Simulation summary

| compound | symmetry | case | method | remark | result | experiment |
|---|---|---|---|---|---|---|
| CaYNiF7 | #4 | - | r²SCAN+U | - | computed minimum direct energy gap 5.07 eV | - |
| NaLi2I2Br | #36 | - | r²SCAN+rVV10 shifted to the HSE06 gap | - | zero-frequency electronic refractive index 1.72; high-frequency dielectric constant ε_∞ 2.96; optical constant n at 589 nm 1.76; long-wavelength Δn 0.012; birefringence Δn at 589 nm 0.014; Abbe no. 29 | - |
| α-YSF | - | Mn dopant on an Y site | r²SCAN with HSE06 band edges | - | no. of unpaired electrons for defect charge +5 3 | - |
| BaFeN3 | #63 | - | r²SCAN + spin-orbit coupling | - | magneto-crystalline anisotropy energy density K_MCA 0.37 MJ/m³; MCA energy 0.17 meV per magnetic atom | - |
| MgWO4 | #60 | - | r2SCAN meta-GGA | - | cohesion energy calculated with SO coupling 6.04 eV per atom | - |
| HfZrPtCu | #38 | - | r2SCAN meta-GGA | - | net spin magnetic moment including spin–orbit interaction 0.27 μB per formula unit | - |
| CsInO2 | #122 | - | r2SCAN meta-GGA | - | bulk elastic modulus 49 GPa | - |
| Mn7SiO12 | I41/acd | - | HSEsol | - | shear modulus of a randomly oriented polycrystal 80.7 GPa; E (polycrystalline average) 214 GPa; Poisson's ratio of a randomly oriented polycrystal 0.325; C11 300 GPa; C12 146 GPa; C13 150 GPa | - |
| (1 0 5)-oriented PrEu2 surface | #139 | - | r2SCAN meta-GGA | - | work function φ 2.85 eV | - |
| Zn3Se2S | #9 | n-type carriers | HSE06 + spin-orbit coupling | - | 600 K Seebeck coefficient when doped to 1e+18 carriers per cubic centimeter -347 μV/K; 600 K Seebeck coefficient when doped to 1e+19 carriers per cubic centimeter -164 μV/K; 600 K Seebeck coefficient when doped to 1e+20 carriers per cubic centimeter -50 μV/K | - |
| SrZn2Ti2O7 | #44 | - | r2SCAN meta-GGA | - | largest thickness-shear coupling k² 9.5 %; maximum effective transverse piezoelectric stress constant of a clamped thin film 1.33 C/m²; highest figure of merit for piezoelectric energy harvesting 15.8 GPa | - |
| La2Cu3AuSn4 | #115 | - | r2SCAN meta-GGA | - | average Bader volume of La 23.7 Å3; average Bader volume of Cu 17.1 Å3; average Bader volume of Au 24.9 Å3; average Bader volume of Sn 24.6 Å3 | - |
| Pt2Al3 | #164 | - | revPBE | - | formation enthalpy -0.98 eV per atom | formation enthalpy = -475 kJ/mol, or -0.9846 eV/atom (quoted from the de Boer and Pretorius compilations) |
| In4B4P2Sb5As | #42 | - | MS-PBEl | doubtful: it includes the strain energy of another functional's geometry | alloy formation enthalpy from the P-4m2 parent compounds In2B2PSb3 and In2B2PAs3 0.640 meV per atom | - |
| C12H8Cl4N2 | #15 | - | r²SCAN+rVV10 shifted to the HSE06 gap | - | optical absorption edge at 1 μm⁻¹ (direct transitions only) 3.79 eV; computed offset of the absorption onset above the band gap 0.09 eV; optical absorption edge at 10 μm⁻¹ (direct transitions only) 3.88 eV; direct-transition absorption coefficient α(589 nm) 0.00 per μm; ideal solar conversion efficiency of a 0.5 micron thick PV cell without phonon-assisted absorption 0.3 % | - |
| Li3MnCr2Se6 | C2/m | - | r2SCAN meta-GGA | - | (ρλ)_max (worst transport axis) 87.6 ×10⁻¹⁶ Ω m²; spin polarization of the current 100 % | - |